First-principles data

Experiment gives PbMoO4 (I41/a) a bulk modulus of 70.8 GPa (wulfenite, single crystal, 298 K, adiabatic).
Task: estimate the DFT-r2SCAN result for scheelite-type lead molybdate.
Answer: bulk modulus 76 GPa

Task: estimate the r²SCAN+rVV10 result for germanium arsenide (R3m) (at 300 K).
Answer: lattice thermal conductivity 30 W/(m K), isotopically pure lattice thermal conductivity 32 W/(m K), lattice thermal conductivity in 100 nm grains 12 W/(m K), lattice thermal diffusivity 19 mm²/s, isochoric heat capacity 1.60 MJ/(m³ K) and heat capacity weighted anharmonic linewidth percent of frequency 0.59

Task: estimate the r²SCAN+U result for Br8CeCsZn2 (R-3).
Answer: calculated least direct gap 2.13 eV

Task: estimate the AMSET (on r²SCAN's bands) result for AgPt2Se3 (P-3m1).
Answer: mobility of electrons in the cell 1242.7 cm²/(V s) and mobility of holes in the cell 53.6 cm²/(V s)

Q: What does DFT-r2SCAN give for the (111) facet of Fe4ScTi (F-43m) (terminated by Sc over Fe)?
A: The work function is 3.42 eV.

Task: estimate the r²SCAN+rVV10 result for ordered CdSe0.25S0.75 (R3m).
Answer: bulk modulus 60 GPa

Task: estimate the r²SCAN+rVV10 result for Rb2CuInCl6 (Fm-3m).
Answer: energy of formation -1.67 eV/atom

Task: estimate the r²SCAN+rVV10 result for Fm-3m Al(100) on I4/mmm BaO2(001) (remark: this method failed a lab check: work of separation).
Answer: work of separation 5.20 J/m²

Q: What does r²SCAN+rVV10 give for BaCl8Cs4K3 (R-3m)?
A: The permittivity at 633 nm (ε1) is 1.8 and the permittivity at 633 nm (ε2) is 0.16.

Task: estimate the DFT-r2SCAN result for dicesium lithium hexacyanochromate(III) (Fm-3m).
Answer: largest spin moment within a sphere 2.23 μB

Q: What does r²SCAN + spin-orbit coupling give for Ag3LaSe3 (R-3)?
A: The undoped conductivity over relaxation time (900 K) is 0.0016 ×10¹⁸ per Ω m s.

Q: What does HSE06 + spin-orbit coupling give for electron transport in gallium(III) telluride (I41md)?
A: The highest power factor over relaxation time (300 K) is 11 ×10¹⁰ W/(m K² s), the highest power factor over relaxation time (600 K) is 29 ×10¹⁰ W/(m K² s) and the highest power factor over relaxation time (900 K) is 40 ×10¹⁰ W/(m K² s).

In experiments on Ga0.5Al1.5O3 (alloy, R-3c), the band gap is 7.88 eV (film, XPS energy-loss onset).
Task: estimate the GW (G0W0@r²SCAN) result for ordered Ga0.5Al1.5O3 (R-3).
Answer: calculated band gap 8.19 eV

Q: What does DFT-r2SCAN give for the (110) facet of AlW2 (I4/mmm)?
A: The work function is 5.04 eV.

Task: estimate the DFT-PBEsol result for BiOSe (I4/mmm).
Answer: energy of formation -0.81 eV/atom

Q: What does spin-polarised G0W0@HSE06 give for SrCuO2 (Cmcm)?
A: The margin from the conduction edge up to the lowest empty d level by G0W0 from HSE06 is 0.00 eV.

Q: What does HSE06+D3 give for an ultrathin sheet of AsBrCdHg (Pmma) (1 layer)?
A: The surface ionization energy is 6.00 eV.

In the lab, unstrained Co2MnSi (Fm-3m) shows a saturation moment per atom of 1.27 μB.
Q: What does DFT-PBEsol give for Heusler Co2MnSi (-1% biaxial strain in the (001) plane)?
A: The net moment is 1.25 μB/atom.

Task: estimate the DFT-HSE06 result for ordered Mg0.2Cd0.8S (R3m) (-3.6% biaxial strain in the (11-20) plane, other dimensions held).
Answer: lowest optical phonon at the zone centre (negative if imaginary) 26.95 cm⁻¹

Q: What does DFT-PBEsol give for ScCo2Sn (Fm-3m) (at 20 GPa)?
A: The lowest optical phonon at the zone centre (negative if imaginary) is 228.8 cm⁻¹.

Q: What does r²SCAN with HSE06 band edges give for manganese substituting for strontium (Mn_{Sr}) in alpha-strontium cyanamide (remark: further charges may be stable)?
A: The emission width at 300 K (electron capture at charge +1) is 0.76 eV.

Q: What does r²SCAN+U+rVV10 give for Mn3O8Pb2 (C2/m)?
A: The magnetisation is 0.62 T.

Q: What does r²SCAN shifted to the HSE06 gap give for Cu2(CH4N2S)(CN)2 (P21)?
A: The refractive index at 589 nm (nearly perpendicular to the bc plane) is 1.80, the refractive index at 589 nm (along b) is 2.07 and the refractive index at 589 nm (at 3° from c) is 2.11.

Task: estimate the WC result for CdF6Rb2 (Fm-3m).
Answer: energy of formation -1.89 eV/atom

Q: What does DFT-r2SCAN give for painite (Al9BCaO18Zr)?
A: The mean electron mass is 1.10 m_e.

Task: estimate the DFT-r2SCAN result for Al6OSi8Sr13 (C2/m) (remark: metallic, and in good metals electrons carry most of the heat).
Answer: bulk over shear modulus 1.39, longitudinal sound speed 5.18 km/s, transverse sound speed 3.14 km/s, mean sound speed 3.47 km/s, Debye temperature 339 K and minimum lattice thermal conductivity 0.69 W/(m K)

Task: estimate the DFT-r2SCAN result for Na4Be3O5 (C2/c).
Answer: energy above hull 18 meV/atom, cohesive energy 4.70 eV/atom and density 2.47 g/cm³

Task: estimate the r²SCANh result for LuMoO4 (C2/c).
Answer: calculated band gap 1.12 eV

Task: estimate the r²SCAN with HSE06 band edges result for dysprosium substituting for barium (Dy_{Ba}) in barium zirconate (R-3c) (in the growth that favours it most) (remark: further charges may be stable).
Answer: formation energy with Fermi level at valence band top (charge +1) -2.71 eV and formation energy with Fermi level at valence band top (charge 0) 1.99 eV

Task: estimate the DFT-r2SCAN result for ThOsTa2O3 (Cmme).
Answer: bulk modulus 213 GPa

Task: estimate the DFT-r2SCAN result for Co4Nd3Sn13 (Pm-3n).
Answer: states at the Fermi level 0.36 per eV per atom

Task: estimate the DFT-r2SCAN result for C2Hf4InTe (P-6m2).
Answer: interband ε2 (3 eV) 9.8 and interband ε2 (5 eV) 10